With PBEsol+U, we obtain for monoclinic wolframite-type CuWO4 [P2/c] (remark: without LO-TO splitting) a maximum zone-center phonon frequency (no LO-TO splitting) of 907 cm^-1. As measured, CuWO4 (P-1) has a highest zone-centre phonon of 906 cm⁻¹ (single crystal, Raman scattering). With r2SCAN, we obtain for the Mg-Cu-Zn compound Mg₈CuZn₄ [I4/m] an Im ε_inter at ħω = 0.5 eV of 204, an Im ε_inter at ħω = 0.75 eV of 106, an Im ε_inter at ħω = 1 eV of 68, an Im ε_inter at ħω = 1.25 eV of 45, an Im ε_inter at ħω = 1.5 eV of 24 and an Im ε_inter at ħω = 2 eV of 11. With LDA, we obtain for Ta₂CN [Cmc2₁] a N(E) within ~0.2 eV of E_F of 0.512 states/eV per atom. Calculations on the Y-Ag-Al compound YAgAl [Pnma] with r2SCAN yield a product of resistivity and electron mean free path along the least favourable axis of 25.9 ×10⁻¹⁶ Ω m². With r2SCAN, we obtain for the (100) facet of Ag-Al compound Ag₅Al₃ [C2/m] (4.6-Å-thick slab) an average nearest-neighbor distance of 2.673 angstrom, a film thickness (nucleus to nucleus) of 4.162 angstrom and a smallest interatomic separation of 2.656 angstrom. With LC-ωPBE, we obtain for ZnAlAsS [R3m] (-3.6% biaxial strain in the (0001) plane, other dimensions held) a theoretical E_g (direct) of 7.130 eV. Calculations on Fm-3m KF(100) on Fd-3m La2Zr2O7(110) with r2SCAN+rVV10 with HSE06 band edges yield a valence-band offset (KF minus La₂Zr₂O₇) of -2.15 eV and a conduction-band offset (KF minus La₂Zr₂O₇) of 0.698 eV. With PBEsol, we obtain for ordered ZnS₀.₅Se₀.₂₅Te₀.₂₅ [P3m1] (remark: doubtful: the gap is so narrow that the bands may be inverted) an orientationally averaged effective hole mass (harmonic average) of 0.260 mₑ.